With r2SCAN+rVV10, we obtain for Sr8Sb5Te (I-4) a C16 of -1.4 GPa.
With r2SCAN+rVV10, we obtain for tetragonal TlCdBr₂Cl (#123) an in-plane (ab) electron effective mass of 0.22 mₑ and an effective mass of electrons along the crystallographic c axis of 0.26 mₑ.
Calculations on the N_O defect in orthorhombic LiZn(CO₃)(OH) (#31) (at (0, 0.15, 0.2), Wyckoff 2a) with r2SCAN with HSE06 band edges (remark: further charges may be stable) yield an emission FWHM at 300 K for electron capture in charge state 0 of 0.84 eV.
With HSE06, we obtain for the monoclinic CoCrP₂ (010) surface (#11) (film thickness 6.1 Å) (remark: doubtful) a work function of 4.91 eV.
Calculations on the Hᵢ defect in tetragonal Ga₂TeS₄ (#87) with HSE06 (remark: further charges may be stable) yield a transition level ε(+/-) measured from the VBM of 1.66 eV and a transition level ε(+/-) measured down from the CBM of 0.93 eV.
Calculations on monoclinic Ta₆Nb₅ (#12) with r²SCAN yield a L* (CIELAB colour) of 73 and a CIELAB a* (+ red, − green) of 4.
With r²SCAN, we obtain for tetragonal Zr₂PdCu (#123) a density of states within about 0.2 eV of the Fermi energy of 1.036 states/eV per atom and a mean carrier speed at the Fermi energy of 3.276 10⁵ m/s.
With r²SCAN, we obtain for the tetragonal Ta₄CoP (101) surface (#124) (film thickness 7.7 Å) a mean NN distance of 2.495 angstrom, a slab thickness between the outermost nuclei of 6.273 angstrom and a closest atom–atom distance of 2.344 angstrom.
With r2SCAN+rVV10, we obtain for glassy Hf₀.₅La₀.₃₉Zr₀.₁₁O₁.₄₇N₀.₂₂ (remark: a learned potential made the glass; this method failed its lab check; its conductivities tend to be low) an Allen–Feldman thermal conductivity κ_AF at T = 600 K of 0.868 W/m-K.
With r2SCAN+U, we obtain for monoclinic K₂Cr(CO₃)(PO₄) (#11) an energy above hull (E_hull) of 22 meV/atom and a ρ_calc of 2.72 g/cm^3.
With DD-RSH-CAM, we obtain for the N_Se defect in hexagonal Zr₂N₂Se (#194) a transition level ε(0/-) measured from the VBM of 0.01 eV and a transition level ε(0/-) measured down from the CBM of 1.19 eV.
Calculations on tetragonal SnAs (#107) with r2SCAN+rVV10 (remark: metallic, and in good metals electrons carry most of the heat) yield a B/G of 1.69, a compressional wave velocity of 4.07 km/s, a transverse elastic wave velocity v_t of 2.34 km/s, a Debye velocity of 2.60 km/s, a Debye temperature of 266 K and an amorphous limit of the lattice thermal conductivity of 0.58 W/m-K. When SnAs (Fm-3m) is measured, the Debye temperature is 235 K (calorimetric).
Calculations on orthorhombic Ir₂RhAl₃ (#65) with r2SCAN+rVV10 yield an atomic volume of 13.3 Å³/atom.
With r2SCAN+rVV10, we obtain for AuPuBr6 (C2/m) a splitting between the top valence band and the next same-spin band of 0.41 eV.
Calculations on beta-VO(PO₄) (#62) with r²SCAN yield a one-dimensional rms displacement of V atoms at 0 K of 0.040 angstrom, a one-dimensional rms displacement of P atoms at 0 K of 0.040 angstrom and a one-dimensional rms displacement of O atoms at 0 K of 0.060 angstrom.
Calculations on tetragonal RhNiCu₃Al₅ (#99) ((100) in-plane biaxial strain of -1%) with PBEsol yield an atomic volume of 12.6 Å³/atom.
Calculations on monoclinic C₂H₄AgN₃S₂ (#14) with r2SCAN+rVV10 yield an electron band mass of 3.50 mₑ.
Calculations on orthorhombic LiMnUSe₄ (#74) with r2SCAN+rVV10 yield a Mn local moment of 4.17 Bohr magnetons and a U local moment of 1.75 Bohr magnetons.
Calculations on RbLi2InCl6 (R-3) with r2SCAN+rVV10 yield a Bader volume averaged over Rb sites of 28.1 Å3, a Bader volume averaged over Li sites of 3.6 Å3, a Bader volume averaged over In sites of 13.4 Å3 and a Bader volume averaged over Cl sites of 31.6 Å3.
Calculations on orthorhombic Sr₂MgSbAs (#36) with r2SCAN+rVV10 and r2SCAN yield a maximum TSM electromechanical coupling k² of 4.9 %, a maximum effective transverse piezoelectric coefficient e_31,f of 0.46 C/m² and a maximum harvesting FOM (e_31,f)²/(ε_0ε_r) of 1.7 GPa.
With r2SCAN shifted to the HSE06 gap, we obtain for rhombohedral Cs₂TlGa₃F₁₂ (#166) an ordinary refractive index at 589 nm of 1.55 and an index of refraction for c-polarized light (589 nm) of 1.56.
With r2SCAN+rVV10, we obtain for potassium(110)/Ti-terminated Ti₂AlN(0001) an interfacial work of separation of 1.16 J m⁻², a work of adhesion (lesser of the work of separation and twice the metal surface energy) of 0.26 J m⁻², a Young contact angle θ_Y of 0 deg and an interfacial separation of 3.24 angstrom.
Calculations on monoclinic Ba₂CaIn₂P₄ (#12) with r2SCAN+rVV10 yield a C11 of 78.3 GPa, a C12 of 27.2 GPa, a C13 of 23.9 GPa, a C22 of 110 GPa, a C23 of 29.2 GPa and a C33 of 94.0 GPa.
With r2SCAN+rVV10, we obtain for the hexagonal ThIr₃Si₂ (0001) surface (#191) (remark: perhaps lowered by a distortion) a γ_surf of 2.26 J m⁻².
With r²SCAN, we obtain for rhombohedral Cu₂O₃ (#167) a 298 K rms displacement ⟨u_c²⟩^(1/2) of copper atoms of 0.058 angstrom, a r.m.s. amplitude of thermal vibration of Cu transverse to the c-axis at T = 298 K of 0.057 angstrom, a 298 K rms displacement ⟨u_c²⟩^(1/2) of oxygen atoms of 0.071 angstrom and a r.m.s. amplitude of thermal vibration of O transverse to the c-axis at T = 298 K of 0.068 angstrom.
With r2SCAN+rVV10, we obtain for rhombohedral Tl₃Pu₃TiS₈ (#166) an in-plane (ab) electron effective mass of 0.38 mₑ and an effective mass of electrons along the crystallographic c axis of 14 mₑ.
Calculations on CsK2(CO3)2 (C2/m) with r²SCAN yield a Cs-site V_zz of -15.6 ×10²¹ V/m², an EFG asymmetry parameter η at the Cs site of 0.59, a Cs quadrupolar coupling magnitude of 1.29 MHz, a highest pure quadrupole resonance frequency of cesium of 0.266 MHz, a K-site V_zz of 1.76 ×10²¹ V/m² and an EFG asymmetry parameter η at the K site of 0.19.
With r²SCAN, we obtain for rhombohedral ScCu₄P₂ (#166) a L* (CIELAB colour) of 75, a CIELAB a* (+ red, − green) of 5, a b* of 2 and a C* of 5.
Calculations on hexagonal ZrAgSi (#187) with r²SCAN yield a heat of formation of -0.34 eV per atom.
Calculations on Y4Ru3Rh (P4/mmm) with r²SCAN yield a N_4d(E_F) of Y in states/(eV·Y atom) of 0.35, a N_4d(E_F) of Ru in states/(eV·Ru atom) of 0.51 and a N_4d(E_F) of Rh in states/(eV·Rh atom) of 0.35.
With r2SCAN+rVV10 and r2SCAN, we obtain for tetragonal TlF (#129) an electron Fröhlich coupling constant of 2.39, a polaron binding energy for electrons of 76 meV, an electron polaron effective mass of 0.61 mₑ, a hole Fröhlich coupling constant of 5.86 and an effective longitudinal optical phonon frequency of 31 meV.
With PBEsol, we obtain for orthorhombic TaPd₃ (#59) (in the unit cell of TaNi₃) a Debye characteristic temperature from elastic data of 488.8 K.